Computed values

Task: estimate the GW (G0W0 from HSE06) result for Pb4SnS3Se2 in #44 (under biaxial strain of -2% in the (100) plane) (remark: doubtful: the gap is so narrow that the bands may be crossed or inverted).
Answer: calculated band gap 0.13 eV

Q: What does HSE06 give for C18H10Cl2N4O4 in P-1?
A: The calculated band gap is 4.00 eV.

Q: What does r2SCAN0 give for 2H-AgAlO2 (under biaxial strain of +1% in the (0001) plane)?
A: The calculated band gap is 3.92 eV.
As measured, unstrained AgAlO2 (Pna21) has a band gap of 2.8 eV (powder).

Task: estimate the r2SCAN result for Mn3Ir3Co3Pb2Si in #44.
Answer: calculated band gap 0.00 eV

Task: estimate the G0W0 with spin-orbit coupling result for BeSiSbP in #9.
Answer: calculated band gap 1.43 eV

Task: estimate the r2SCAN result for Ga2SeSTe in #9.
Answer: calculated band gap 2.24 eV

Task: estimate the HSE06 result for a random alloy of SrZr0.75Hf0.25O3 in Pnma.
Answer: calculated band gap 5.52 eV

Q: What does PBEsol give for YScTl2Se4 in P2/m?
A: The calculated band gap is 0.48 eV.

Task: estimate the r2SCAN result for Y4Sb3Bi in #69.
Answer: calculated band gap 0.00 eV

Task: estimate the HSE06 result for NaCl.
Answer: calculated band gap 6.56 eV
Measurements on NaCl (Fm-3m) find a band gap of 8.97 eV.

Task: estimate the r2SCAN result for SrCaIn4O8 in R3m.
Answer: calculated band gap 1.26 eV

Q: What does r2SCAN give for ZrMnCoGe in F-43m (+3% biaxial strain in the (001) plane) (remark: doubtful: the gap is so narrow that the bands may be crossed or inverted)?
A: The calculated band gap is 0.12 eV.